r2SCAN meta-GGA gives Zn2RhSc [Pmmn] an elastic stiffness C11 of 217 GPa, an elastic stiffness C12 of 106 GPa, an elastic stiffness C13 of 73.7 GPa, an elastic stiffness C22 of 169 GPa, an elastic stiffness C23 of 98.9 GPa and an elastic stiffness C33 of 183 GPa.
r²SCANh gives rutile-type zinc fluoride a mean atomic volume of 11 A^3/atom. Experiment gives it a volume of 11.55 Å³/atom (diffraction).